Calculated properties

| Crystal | Space group | Case | measured | Theory | Remark | Result |
|---|---|---|---|---|---|---|
| (001)-oriented HfAu$_{4}$In surface | C2/m | In-terminated, with Au beneath | - | DFT-r2SCAN | - | work function 4.5 eV |
| Pb$_{3}$Mn$_{2}$PaO$_{9}$ | P-3m1 | - | - | r2SCAN+U | - | states at Fermi level with spin-orbit coupling 0.07 per eV per atom |
| Mn2CrO4 | C2/c | - | - | DFT-HSE06 | - | sizes of the largest moments within atomic spheres (Mn) 4.03 μB; sizes of the largest moments within atomic spheres (Cr) 2.46 μB |
| Pb3ZrTi2O9 | #8 | holmium atom occupying a lead lattice site, Wyck. 2a, frac. coords. 0 0 0, most defect-favoring growth limit | - | r2SCAN with HSE06 band edges | further charges may be stable | formation energy with Fermi level at valence band top (charge +1) -1.36 eV |
| AgCuIn$_{2}$Te$_{4}$ | I-42m | - | - | r2SCAN+rVV10 | - | formation energy -0.3 eV/atom |
| orthorhombic NbB(010) on orthorhombic Nb$_{2}$B$_{3}$(010) | - | - | - | r2SCAN+rVV10 | - | work of separation 7.11 J/m²; shortest distance across 2.56 Å; contact potential -0.0191 eV |
| (011)-oriented Ba$_{4}$Si$_{2}$Te$_{5}$Se$_{3}$ surface | P1 | Ba-terminated, with Te beneath, from the bulk band edges | - | DFT-HSE06 | - | surface ionization energy 4.3 eV |
| In$_{3}$O$_{3}$N | Ima2 | - | - | DFT-r2SCAN | - | reflectance (450 nm) 17 %; reflectance (550 nm) 17 %; reflectance (633 nm) 16 %; reflectance (650 nm) 16 % |
| CsVSSe$_{2}$ | P-1 | - | - | DFT (LDA) | - | magnetic moment 0.1 μB/atom |
| KZnAsTe$_{3}$ | P2$_{1}$/m | - | - | r2SCAN+rVV10 | - | electrons per atom (filled shells, As 4p) 2.9; band centre from the valence band top (filled shells, As 4p) -3.74 eV; electrons per atom (filled shells, Te 5s) 1.9; band centre from the valence band top (filled shells, Te 5s) -10.52 eV; electrons per atom (filled shells, Te 5p) 4.6; band centre from the valence band top (filled shells, Te 5p) -1.96 eV |
| Ba3GeS4O | R3m | - | Ba3GeS4O (orthorhombic antiperovskite-type, Pca21): band gap 3.63 eV (powder, diffuse reflectance spectroscopy) | DFT-r2SCAN | - | theoretical smallest direct gap 3.026 eV |
| melt-quenched amorphous Ge$_{0.43}$Si$_{0.21}$S$_{0.36}$ | - | - | - | r2SCAN+rVV10 | a learned potential made the glass | harmonic heat capacity (100 K) 0.257 J/(g K); harmonic heat capacity (150 K) 0.342 J/(g K); harmonic heat capacity (200 K) 0.395 J/(g K); harmonic heat capacity (250 K) 0.428 J/(g K); harmonic heat capacity (300 K) 0.450 J/(g K); harmonic heat capacity (400 K) 0.474 J/(g K) |
| AcGaN$_{2}$ | Pmmn | - | - | DFT-r2SCAN | - | magnetic moment 0.0 μB/atom |
| Ag2CdO4 | I41/amd | at 300 K | - | DFT-r2SCAN | - | lattice thermal conductivity 12 W/(m K); isotopically pure lattice thermal conductivity 13 W/(m K); lattice thermal conductivity in 100 nm grains 9.4 W/(m K); lattice thermal diffusivity 5.4 mm²/s; isochoric heat capacity 2.32 MJ/(m³ K); heat capacity weighted anharmonic linewidth percent of frequency 2.0 |
| Ta$_{2}$Ru$_{5}$Rh | Pbam | - | - | DFT-r2SCAN | - | permittivity at 633 nm (ε1) -1.6; permittivity at 633 nm (ε2) 23 |
| YZrRh$_{2}$ | P4/mmm | - | - | DFT-r2SCAN | - | bulk modulus 137 GPa |